Simulation summary

1. MgFe2(PO4)2 [P1]: r2SCAN+U antiferromagnetic-to-paramagnetic transition temperature 14 K, magnetic transition temperature from mean-field theory (MFT) 23 K, Curie–Weiss temperature -7.5 K, energy span of the magnon dispersion 4.1 meV, fastest spin-wave speed 1.2 km s⁻¹, magnon velocity (minimum) 0.36 km s⁻¹
2. CoSiF6 [No. 148]: r2SCAN+U antiferromagnetic-to-paramagnetic transition temperature 1.6 K, magnetic transition temperature from mean-field theory (MFT) 2.1 K, Curie–Weiss temperature -1.5 K, energy span of the magnon dispersion 0.38 meV, fastest spin-wave speed 0.20 km s⁻¹, magnon velocity (minimum) 0.11 km s⁻¹
3. V2MoMn intermetallic [No. 123]: r2SCAN antiferromagnetic-to-paramagnetic transition temperature 1470 K, magnetic transition temperature from mean-field theory (MFT) 2130 K, Curie–Weiss temperature -2650 K, energy span of the magnon dispersion 792 meV, fastest spin-wave speed 180 km s⁻¹
4. barium ruthenium oxide Ba3RuO6 [No. 14]: r2SCAN antiferromagnetic-to-paramagnetic transition temperature 30 K, magnetic transition temperature from mean-field theory (MFT) 49 K, Curie–Weiss temperature 36 K, energy span of the magnon dispersion 27 meV, fastest spin-wave speed 4.5 km s⁻¹, magnon velocity (minimum) 1.2 km s⁻¹
5. Rb6CuSi2O8 [P-1]: r2SCAN+U antiferromagnetic-to-paramagnetic transition temperature 1.7 K, magnetic transition temperature from mean-field theory (MFT) 3.2 K, Curie–Weiss temperature -3.0 K, energy span of the magnon dispersion 1.7 meV, fastest spin-wave speed 1.6 km s⁻¹, magnon velocity (minimum) 0.20 km s⁻¹
6. ZrCo2Ga3 intermetallic [No. 191]: r2SCAN (remark: The state that began with all its spins parallel has lost its moments, and lies 9.2 meV per spin above this order in r2SCAN, which is far less than parallel spins do in the model. So its spins don't follow the model, and none of these values can be relied on) antiferromagnetic-to-paramagnetic transition temperature 68 K, magnetic transition temperature from mean-field theory (MFT) 115 K, energy span of the magnon dispersion 216 meV
7. strontium iron carbide SrFe2C2 [No. 139]: r2SCAN (remark: The state that began with all its spins parallel has moments of quite other sizes, and lies 55 meV per spin above this order in r2SCAN, which is far less than in the model. So its spins don't follow the model, and none of these values can be relied on) antiferromagnetic-to-paramagnetic transition temperature 370 K, magnetic transition temperature from mean-field theory (MFT) 751 K, energy span of the magnon dispersion 296 meV, fastest spin-wave speed 92 km s⁻¹, magnon velocity (minimum) 45 km s⁻¹
8. cesium palladium fluoride CsPd2F5 [No. 74]: r2SCAN antiferromagnetic-to-paramagnetic transition temperature 76 K, magnetic transition temperature from mean-field theory (MFT) 144 K, Curie–Weiss temperature -87 K, energy span of the magnon dispersion 46 meV, fastest spin-wave speed 20 km s⁻¹, magnon velocity (minimum) 6.0 km s⁻¹; vs measured: Néel temperature 38 K
9. Mg3MnSe4 [P-43m]: r2SCAN+rVV10 antiferromagnetic-to-paramagnetic transition temperature 4.6 K, magnetic transition temperature from mean-field theory (MFT) 8.9 K, Curie–Weiss temperature -27 K, energy span of the magnon dispersion 1.7 meV
10. calcium ruthenium oxide CaRuO3 [No. 148]: r2SCAN antiferromagnetic-to-paramagnetic transition temperature 240 K, magnetic transition temperature from mean-field theory (MFT) 554 K, Curie–Weiss temperature -540 K, energy span of the magnon dispersion 173 meV, fastest spin-wave speed 61 km s⁻¹, magnon velocity (minimum) 7.2 km s⁻¹; vs measured: CaRuO3 (perovskite, Pnma): Curie-Weiss temperature -138 K; CaRuO3 (post-perovskite, Cmcm): Néel temperature 270 K
11. alpha-Cu3(AsO4)2 [No. 14]: r2SCAN+U antiferromagnetic-to-paramagnetic transition temperature 19 K, magnetic transition temperature from mean-field theory (MFT) 38 K, Curie–Weiss temperature -43 K
12. Mg2FeAsO6 [No. 146]: r2SCAN+U antiferromagnetic-to-paramagnetic transition temperature 7.2 K, magnetic transition temperature from mean-field theory (MFT) 19 K, Curie–Weiss temperature -51 K